{"compound": "barium copper silver phosphide Ba3Cu17AgP6", "space_group": "C2/m", "method": "r2SCAN", "mean Bader basin volume (Ba) [Å³]": 26.0, "mean Bader basin volume (Cu) [Å³]": 12.4, "mean Bader basin volume (Ag) [Å³]": 17.8, "mean Bader basin volume (P) [Å³]": 22.1}
{"compound": "Ca2NiCu3Ga4 intermetallic", "space_group": "P-4m2", "method": "r2SCAN", "width of hyperbolic range [eV]": 0.00, "mean interband ε2 from 800 to 2500 nm": 42}
{"compound": "YScCTe", "space_group": "P63mc", "method": "r2SCAN", "formation energy [eV per atom]": -1.03}
{"compound": "copper tin iridium sulfide CuSnIrS4", "space_group": "Imma", "method": "r2SCAN", "band centre from the valence band top (filled shells, Ir 5d) [eV]": -2.89, "electrons per atom (filled shells, S 3p)": 4.6, "band centre from the valence band top (filled shells, S 3p) [eV]": -3.91}
{"compound": "AgPd2(PO4)2", "space_group": "Fddd", "method": "r2SCAN", "nearest neighbours (P–O) [Å]": 1.53, "nearest neighbours (Pd–O) [Å]": 2.00, "nearest neighbours (Ag–O) [Å]": 2.29}
{"compound": "titanium indium antimonide Ti6InSb2", "space_group": "P-62m", "method": "r2SCAN", "states at the Fermi level [per eV per atom]": 0.48}
{"compound": "hafnium molybdenum oxide HfMoO4", "space_group": "C2/m", "system": "(010)-oriented surface, outermost layer O, subsurface HfMoO2, from the bulk band edges", "method": "HSE06", "surface ionization energy [eV]": 6.50}
{"compound": "silver indium gallium sulfide Ag2InGaS4", "space_group": "I-4", "method": "r2SCAN", "elastic constant (C16) [GPa]": 0.2}
{"compound": "antiperovskite Ni3CdN", "system": "u: 5.3, double counting: fixed, kelvin: 600", "method": "PBEsol+DMFT at 600 K with U = 5.3 eV and a fixed double counting", "magnetic ions' share of the states at the poorer edge of the gap by DMFT, taken as 0 if there is no gap or a wide band sets it [%]": 0.00}
{"compound": "CaLa14Sc", "space_group": "P4/mmm", "method": "r2SCAN", "magnetic moment [μB per atom]": 0.00}
{"compound": "CoP (cobalt monophosphide)", "space_group": "Pnma", "system": "(011)-oriented surface, outermost layer P, subsurface Co", "method": "r2SCAN", "tensile surface stress averaged over directions [N/m]": 2.2}
{"compound": "BaPt2Zn4 intermetallic", "space_group": "P42/mnm", "system": "(100)-oriented surface, 11.8 Å film", "method": "r2SCAN+D3(BJ)", "surface energy [J/m²]": 1.46}
{"compound": "NaMg(SO4)F·2H2O", "space_group": "P21/m", "method": "r2SCAN", "isochoric specific heat at 298 K [J/(g K)]": 1.03}
{"compound": "Y3Rh3Ga intermetallic", "space_group": "Cmcm", "method": "r2SCAN", "states at the Fermi level [per eV per atom]": 0.55}
{"compound": "manganese carbide MnC4", "space_group": "Pnnm", "system": "on the lattice of MnB4", "method": "r2SCAN", "remark": "doubtful", "lowest optical phonon at the zone centre (negative if imaginary) [cm⁻¹]": -283.5}
{"compound": "lanthanum gallium silicide La3Ga2Si4", "space_group": "C2/m", "method": "r2SCAN", "elastic constant (C11) [GPa]": 141, "elastic constant (C12) [GPa]": 68.2, "elastic constant (C13) [GPa]": 15.9, "elastic constant (C22) [GPa]": 145, "elastic constant (C23) [GPa]": 44.6, "elastic constant (C33) [GPa]": 179}
{"compound": "aluminum gallium selenide Al3GaSe6", "space_group": "Cm", "method": "PBEsol", "mean electronic relative permittivity": 5.559, "long-wavelength refractive index (mean over directions)": 2.358}
{"compound": "CaFeOS", "space_group": "P63mc", "method": "r2SCAN", "energy above hull [meV/atom]": 44, "cohesive energy [eV/atom]": 5.04, "density [g/cm³]": 3.51}
{"compound": "hexagonal lanthana", "system": "complex formed by zirconium substituting for lanthanum and an oxygen vacancy (ZrLa–VO)", "method": "r2SCAN", "transition level above valence band (+3/+2) [eV]": 3.21, "transition level above valence band (+2/+1) [eV]": 3.52}
{"compound": "NaInGe2Cl8", "space_group": "P-1", "method": "r2SCAN+rVV10", "quadrupole coupling size (In) [MHz]": 196, "highest NQR line (In) [MHz]": 32.4, "field gradient Vzz (Ge) [×10²¹ V/m²]": -11.6, "field gradient's asymmetry (Ge)": 0.21, "quadrupole coupling size (Ge) [MHz]": 55.2, "highest NQR line (Ge) [MHz]": 9.16}
{"compound": "MgRhZn4 intermetallic", "space_group": "F-43m", "method": "r2SCAN", "colour CIELAB (L*)": 77, "colour CIELAB (a*)": -9, "colour CIELAB (b*)": -3, "colour CIELAB (C*)": 9}
{"compound": "C18H10S2", "space_group": "P21/c", "method": "r2SCAN+rVV10", "distance to the next valence band [eV]": 0.00}
{"compound": "Fe", "space_group": "Fd-3m", "method": "r2SCAN", "wavelength (dip in reflectance) [nm]": 430, "reflectance (dip in reflectance) [%]": 46}
{"compound": "cadmium zinc oxide CdZn3O4", "space_group": "Pmn21", "system": "oxygen vacancy (VO), site 2a at 0 0.8 0.13", "method": "r2SCAN with HSE06 band edges", "remark": "further charges may be stable", "transition level above valence band (+2/0) [eV]": 1.39, "transition level below conduction band (+2/0) [eV]": 0.60}
{"compound": "MoN2 (molybdenum dinitride)", "space_group": "Fd-3m", "method": "r2SCAN", "bulk modulus [GPa]": 118, "observed": "MoN2 (3-layer polytype, R3m): bulk modulus 77 GPa (powder, 300 K, synchrotron XRD in diamond-anvil cell)"}
{"compound": "CuSiSO2", "space_group": "Pmc21", "method": "r2SCAN+D3(BJ)", "volume [Å³ per atom]": 14.1}
{"compound": "wurtzite boron phosphide", "space_group": "P63mc", "system": "+1% uniaxial strain along [11-20]", "method": "PBEsol", "calculated band gap [eV]": 0.83, "observed": "unstrained BP (phase not stated): band gap 2.1 eV (indirect, approximate)"}
{"compound": "Y2RhAu intermetallic", "space_group": "P4/mmm", "method": "r2SCAN", "nearest neighbours (Y–Rh) [Å]": 2.98, "nearest neighbours (Y–Au) [Å]": 3.09}
{"compound": "NbSe2Cl2", "space_group": "C2/m", "method": "PET-OMAD-S+D3(BJ) (machine-learned potential)", "remark": "doubtful: it relaxed to a cell whose proportions differ from the given one's by over 8%", "lowest optical phonon at the zone centre (negative if imaginary) [cm⁻¹]": 86.91}
{"compound": "lanarkite (monobasic lead sulfate)", "method": "r2SCAN", "highest mode slope [cm-1/GPa]": 3.6, "highest mode Gruneisen parameter": 0.14, "bulk modulus [GPa]": 44}
{"compound": "tistarite (titanium sesquioxide)", "system": "fluorine substituting for oxygen (FO), 16.7% F", "method": "PBEsol+DMFT", "largest lasting moment of a d shell in the paramagnet [μB]": 0.241, "largest instantaneous moment of a d shell [μB]": 1.374}
{"compound": "Sr3Pd2Sn3", "space_group": "C2/m", "method": "r2SCAN", "interband ε2 (3 eV)": 6.1, "interband ε2 (5 eV)": 5.9}